First-principles data

Within DFT (r2SCAN), Hf3CoRh2 (No. 123) is found to have a principal component of the electric field gradient at the cobalt site of 0.81 ×10²¹ V/m², a η_Q(Co) of 0.00, a Co NQCC (absolute value) of 8.22 MHz, a highest pure quadrupole resonance frequency of cobalt of 1.76 MHz, a principal component of the electric field gradient at the rhodium site of -2.83 ×10²¹ V/m² and a η_Q(Rh) of 0.00. Hf2Ta4C3P3 (No. 15) was studied in DFT (r2SCAN) (remark: metallic, and in good metals electrons carry most of the heat), where its B/G equals 1.49, its compressional wave velocity equals 6.05 km/s, its S-wave velocity V_S equals 3.60 km/s, its Debye-averaged speed of sound equals 3.99 km/s, its Debye temp. equals 494 K and its κ_min equals 1.3 W m-1 K-1. an Au3Al/a-SiO2 stack was studied in r²SCAN with HSE06 band edges (remark: a learned potential made the glass; doubtful), where its Schottky barrier height for holes equals 4.85 eV. A (0001)-oriented surface of Li24NiZn7P4 (No. 156) was studied in DFT (r2SCAN) (remark: on the first side of (0001), next to Li and Ni), where its r2SCAN activation energy for dissociation of adsorbed N2 equals 0.88 eV. Within r²SCAN with HSE06 band edges, the β-Ga2O3(100)/Ta2Ni interface (remark: this method failed its lab check) is found to have a Schottky barrier height for electrons of 0.42 eV and a Schottky barrier height for holes of 3.77 eV. Within DFT (r2SCAN), GdY3(PO4)4 (No. 8) is found to have an elastic modulus c11 of 279 GPa, an elastic modulus c12 of 60.2 GPa, an elastic modulus c13 of 136 GPa, an elastic modulus c22 of 273 GPa, an elastic modulus c23 of 69.6 GPa and an elastic modulus c33 of 293 GPa. Within r²SCAN+rVV10, AgTaTe4 (No. 2) is found to have a 5p orbital population per Te atom (occupied states) of 4.2 and a centroid of the occupied Te 5p PDOS (E_F = 0) of -3.25 eV. Within DFT (r2SCAN), substitutional Se on the B site (SeB) in alpha-MoB2 (x_Se = 12.5%) is found to have an average DOS within approximately ±0.4 eV of the Fermi level of 0.271 states/eV per atom. Within DFT (r2SCAN), HfZr3Cu2 (No. 99) is found to have a density of states at the Fermi level with spin-orbit coupling of 0.48 per eV per atom and an E_coh (SOC) of 5.23 eV/atom. Hole carriers in BiSbTe (No. 62) was studied in HSE06+SOC, where its peak thermoelectric power factor per relaxation time at 300 K equals 7.9 ×10¹⁰ W/(m K² s), its peak thermoelectric power factor per relaxation time at 600 K equals 12 ×10¹⁰ W/(m K² s) and its peak thermoelectric power factor per relaxation time at 900 K equals 15 ×10¹⁰ W/(m K² s). Within HSE06+SOC, electron carriers in SiAsTe3 (No. 148) is found to have a maximum S²σ/τ at 300 K for abs(S) ≥ 100 μV/K of 12 ×10¹⁰ W/(m K² s). FePd(100) [P4/mmm]/Mg2Ge(110) [Fm-3m], coincidence cell 2 was studied in r²SCAN+rVV10, where its minimum distance across the interface d_min equals 2.62 Å and its interfacial dipole energy equals 0.582 eV. Within DFT (r2SCAN), Ca2RhRuO6 (No. 14) is found to have a B/G of 2.23, a compressional wave velocity of 7.31 km/s, a S-wave velocity V_S of 3.87 km/s, a Debye-averaged speed of sound of 4.33 km/s, a Debye temp. of 574 K and a κ_min of 1.7 W m-1 K-1. MnAl2O4 spinel (Fd-3m) was studied in r²SCAN+U, Reuss's bound at 300 K, where its Reuss-averaged bulk modulus at 300 K from r2SCAN with a Hubbard U correction equals 193.4 GPa. Experimentally, it has a bulk modulus of 200 GPa (single crystal, Brillouin scattering). A (100)-oriented surface of Hf4Fe4Ge3Si4 (No. 139) was studied in DFT (r2SCAN), where its surface energy per unit area equals 1.88 J m-2. Within r²SCAN+SOC, a (110)-oriented surface of Hf2RuZn (No. 123) (slab thickness = 13.6 Å) is found to have an E_vac − E_F of 4.34 eV. WAl5 (P6322) was studied in HSE06+SOC, where its Seebeck tensor component S_aa at 300 K without doping equals 1 μV/K, its Seebeck tensor component S_aa at 900 K without doping equals 1 μV/K, its intrinsic Seebeck coefficient along the c axis at 300 K equals -2 μV/K and its intrinsic Seebeck coefficient along the c axis at 600 K equals -5 μV/K. Within r²SCAN+rVV10, Hf3N4 (No. 62) is found to have an atomic volume of 12.0 A^3/atom. Experiment gives Hf3N4 (I-43d) a volume of 10.75 Å³/atom (diffraction). Y2NiRh4As3 (No. 115) was studied in DFT (r2SCAN), where its g(E_F) equals 0.50 per eV per atom. NbFeSb (F-43m) was studied in BLYP, where its isotropic shear modulus equals 67.8 GPa, its polycrystalline Young's modulus E equals 176 GPa, its isotropic transverse contraction ratio equals 0.298, its elastic stiffness coefficient c11 equals 269 GPa, its elastic stiffness coefficient c12 equals 82.9 GPa and its elastic stiffness coefficient c13 equals 82.9 GPa. Fe5Ni6Cu (Cmmm) was studied in DFT (r2SCAN), where its formation energy from the elements equals -0.07 eV/atom. Within DFT (r2SCAN), NaBeSb (P63/mmc) is found to have a mean Na Bader volume of 10.3 Å^3, a mean Be Bader volume of 4.3 Å^3 and a mean Sb Bader volume of 54.8 Å^3. Within DFT (r2SCAN), PbSnZn2Se4 (No. 160) is found to have an average DOS within approximately ±0.2 eV of the Fermi level of 0.059 states/eV per atom. Within DFT (r2SCAN), Ti2MoB6 (P6/mmm) is found to have a bulk modulus B of 282 GPa. TaNiPt (No. 40) was studied in DFT (r2SCAN), where its principal component of the electric field gradient at the tantalum site equals -5.62 ×10²¹ V/m², its Ta NQCC (absolute value) equals 431 MHz, its highest pure quadrupole resonance frequency of tantalum equals 92.1 MHz, its principal component of the electric field gradient at the nickel site equals -2.81 ×10²¹ V/m² and its η_Q(Ni) equals 0.07. Within MACE-MPA-0 (machine-learned potential), VFe2 (No. 71) is found to have a wavenumber of the lowest-lying optical phonon at the Brillouin zone centre (negative if imaginary) of 156.9 cm^-1. Nb2Se9 (P-1) was studied in HSE06+SOC, where its intrinsic carrier concentration n_i at T = 900 K equals 6.3e+16 cm⁻³. A neutral Li interstitial defect (Li_{i}) in Sr2ScSbO6 (No. 12) (vs. pure elements, 30 atoms/cell) was studied in SCAN+rVV10 (remark: doubtful: it includes the strain energy of another functional's geometry), where its formation energy equals 2.37 eV. Within SCAN+rVV10, TiNiSi (No. 189) is found to have a formation energy from the elements of -0.85 eV/atom. Within DFT (r2SCAN), Na3LiBe2F8 (No. 14) is found to have a m*_h (23° off [10−1]) of 40 mₑ. FeV2O5 (No. 63) was studied in r²SCAN+U, where its m*_h,a equals 2.0 mₑ, its b-axis hole mass m_h,b equals 9.1 mₑ and its hole mass parallel to the c-axis equals 15 mₑ. Within r²SCAN+rVV10, I4/mmm VNi3(112) on R-3c Ga2O3(0001) is found to have a minimum distance across the interface d_min of 1.95 Å and an interfacial dipole energy of 0.66 eV.